formula, space group, system, theory, remark, result, experiment
C4FeO4, "Ibam, no. 72", -, CAM-B3LYP, -, calculated Eg (direct) 6.168 eV, -
BaHgP2Sr, "Cmc21, no. 36", -, HSE06, -, volume per atom 28 Å3/atom, -
K2O7Se2, "C2/c, no. 15", -, r2SCAN, -, static dielectric constant 6, -
AsMn2O5, "Pnnm, no. 58", "double counting: following, kelvin: 600", r2SCAN+DMFT at 600 K, -, magnetic-ion contribution to the states at the poorer edge of the DMFT gap (0 if there is no gap or a wide band sets it) 41 %, -
Mg6Y2Zr, "P6/mmm, no. 191", -, r2SCAN, -, d ln M/d ln V 3.16; bulk modulus B 45.5 GPa, -
Mg3In2F8, C2/m, electrons, HSE06 + spin-orbit coupling, -, (PF/τ)_max (300 K) 13 ×10¹⁰ W/(m K² s); (PF/τ)_max (600 K) 35 ×10¹⁰ W/(m K² s); (PF/τ)_max (900 K) 55 ×10¹⁰ W/(m K² s), -
F5K3NpO2, "I41/amd, no. 141", -, r2SCAN+U, -, volume per atom 17 Å3/atom, F5K3NpO2 (I41/a): volume 17.12 Å³/atom (diffraction)
scheelite O4SrW, "I41/a, no. 88", N replacing O, r2SCAN with HSE06 band edges, further charges may be stable, (3+/2+) thermodynamic transition level above the valence band edge 0.85 eV; (3+/2+) thermodynamic transition level below the conduction band edge 5.20 eV; (2+/0) thermodynamic transition level above the valence band edge 1.70 eV; (2+/0) thermodynamic transition level below the conduction band edge 4.35 eV; (0/−) thermodynamic transition level above the valence band edge 2.59 eV; (0/−) thermodynamic transition level below the conduction band edge 3.45 eV, -
AuHf3Mo2, "P4/mmm, no. 123", -, r2SCAN, "metallic, and in good metals electrons carry most of the heat", ratio of bulk modulus to shear modulus 3.25; longitudinal speed of sound 4.07 km s⁻¹; shear-wave speed cs 1.90 km s⁻¹; mean acoustic wave velocity 2.14 km s⁻¹; T_Debye 241 K; minimum lattice thermal conductivity 0.63 W/(m K), -
MoRh2Zn2, "Cmmm, no. 65", -, r2SCAN, -, unscreened plasma energy of the conduction electrons 5.60 eV; unscreened plasma energy (minimum over polarisation directions) 5.14 eV; energy of the lowest plasmon mode 11.02 eV; plasmonic figure of merit −ε′/ε″ at 633 nm 0.03; αs (opaque sample) 34 %; T_lum (film thickness 10 nm) 11 %, -
CePt2In7, I4/mmm, -, r2SCAN, -, enthalpy of formation -0.6 eV per atom, -
Ag6Au3NiRh2, "Cmmm, no. 65", -, PBEsol+DMFT, -, largest screened d-shell local moment in the paramagnetic phase 0.709 Bohr magnetons; max. instantaneous d moment 1.202 Bohr magnetons, -
Ba2Cd2Au4ZnAg, C222, -, HSE06, -, volume per atom 25 Å3/atom, -
K4Nb8SiO18(PO4)4, P-4m2, "F on O's site, site 2g at 0 0.5 0.75, in the growth that favours it most", r2SCAN with HSE06 band edges, "further charges may be stable; By its imaginary polar vibration the perfect crystal would distort at 0 K, and these numbers are for the undistorted form", formation energy ΔEf with the Fermi level at the center of the bandgap -1.49 eV, -
InSb2Se, "P21/m, no. 11", -, r2SCAN+rVV10, -, C46 1.9 GPa, -
Al4As3Sb, "P-43m, no. 215", -, r2SCAN, signs depend on the cell's orientation, SHG tensor component d14 -31.4 pm/V, -
Al2BaTe4, "P4/nbm, no. 125", K replacing Ba, r2SCAN+rVV10 with HSE06 band edges, further charges may be stable, unpaired electron count at charge 0 1; unpaired electron count at charge -1 0.00, -
AgAl0.5In0.5O2, "R-3m, no. 166", random solid solution, HSE06, -, calculated band-gap energy (incl. SOC) 2.16 eV; calculated min. direct Eg (sampled k-points) 4.28 eV; calculated bowing constant of the band gap 0.18 eV, -
Ag0.1Cu0.9GaTe2, "I-42d, no. 122", random solid solution, HSE06, -, calculated band-gap energy (incl. SOC) 1.18 eV; calculated bowing constant of the band gap 0.27 eV, -
Cl6CrCsIn2, "Pmn21, no. 31", -, r2SCAN+U+rVV10, -, mean Cs Bader volume 38.5 Å3; mean In Bader volume 31.3 Å3; mean Cr Bader volume 9.2 Å3; mean Cl Bader volume 29.1 Å3, -
Fm-3m Al(111) on P63mc ZnS(0001)A, -, -, r2SCAN+rVV10, this method failed a lab check: work of separation, interfacial work of separation 1.04 J m-2, -
Hf2La2O7, "Cmc21, no. 36", CB electrons, HSE06 + spin-orbit coupling, -, S at carrier concentration 1e+18 cm⁻³ and T = 900 K -662 μV K⁻¹; S at carrier concentration 1e+19 cm⁻³ and T = 900 K -464 μV K⁻¹; S at carrier concentration 1e+20 cm⁻³ and T = 900 K -266 μV K⁻¹; S at carrier concentration 1e+21 cm⁻³ and T = 900 K -86 μV K⁻¹, -
Mo2O5, "I-4, no. 82", (120) surface plane, r2SCAN, -, surface formation energy 0.8 J m-2, -
As2InO8Y, "I-4m2, no. 119", -, r2SCAN, signs depend on the cell's orientation, ionic Pockels coefficient r13 0.24 pm/V; ionic Pockels coefficient r51 -0.35 pm/V, -